Calculated properties

Task: estimate the r2SCAN+rVV10 with HSE06 band edges result for a germanium monovacancy (V_Ge) in orthorhombic GeS (Pnma) (at the allowed chemical potentials that minimize its formation energy).
Answer: formation energy with Fermi level in mid gap 0.48 eV

Q: What does a hybrid's calculation of manganese's light (HSE06 ΔSCF on r2SCAN+U's structure, scaled to measurement) give for F2Mg (Pa-3)?
A: The energy of Mn²⁺'s emission is 2.196 eV.